Calculations on Bi4 Cu1 La2 Ni2 in P4mm (spin polarization neglected) with r2SCAN+rVV10 yield a volume of 24 Å³ per atom.

With r2SCAN, we obtain for Lu1 Na1 O2 in R-3m a volume of 13 Å³ per atom.

Experimentally, UOs2 (Fd-3m) has a volume of 17.68 Å³/atom (diffraction). Calculations on cubic Laves phase UOs2 with r2SCAN yield a volume of 18 Å³ per atom.

Measurements on RuTe2 (Pa-3) find a volume of 21.75 Å³/atom (diffraction). Calculations on RuTe2 in Pa-3 with r2SCAN+rVV10 yield a volume of 22 Å³ per atom.

Calculations on F4 Lu1 Rb1 in P4/mbm with r2SCAN yield a volume of 19 Å³ per atom.

Calculations on C1 Cl2 N2 S2 in P-1 with r2SCAN+D4 yield a volume of 20 Å³ per atom.

With r2SCAN, we obtain for Hf3Ir3GeSi2 in P-62m a volume of 16 Å³ per atom.

Experimentally, LaSb (Fm-3m) has a volume of 34.17 Å³/atom (diffraction). Calculations on rock-salt LaSb in Fm-3m with PET-OMAD-S (machine-learned potential) yield a volume of 34 Å³ per atom.

With r2SCAN, we obtain for Au3 Pd4 Tb1 in I4/mmm a volume of 17 Å³ per atom.

Measurements on MgTe (P63mc) find a volume of 33.00 Å³/atom (diffraction). With LDA, we obtain for wurtzite magnesium telluride a volume of 33 Å³ per atom.

Calculations on Cu1 Dy1 Ge2 in Cmcm with r2SCAN yield a volume of 18 Å³ per atom.

Measurements on CaSi2 (P-3m1) find a volume of 22.25 Å³/atom (diffraction). Calculations on calcium disilicide in Fm-3m with r2SCAN yield a volume of 24 Å³ per atom.

With r2SCAN, we obtain for LuOsB4 in Cmmm (no spin) a volume of 10 Å³ per atom.

When C (Fd-3m) at ambient pressure is measured, the volume is 5.67 Å³/atom (293 K, diffraction). Calculations on diamond (carbon) (under 3 GPa pressure) with LCBOP (force field) yield a volume of 6 Å³ per atom.

With PET-MAD-S 1.6 (machine-learned potential), we obtain for ordered Sc0.5Al0.5N in P4/mmm a volume of 10 Å³ per atom.

With PBE, we obtain for C4 Ta3 Zr1 in P4/mmm a volume of 12 Å³ per atom.